* NbF₅ [C2/m]: SCAN cell parameter a 9.488 Å, cell length b 14.319 Å, c lattice constant 4.971 Å, unit cell parameter beta 98.13 degrees; vs measured: a = 9.486, b = 14.297, c = 4.989 Å (single crystal, 100 K, single-crystal XRD, on the paper's own axes)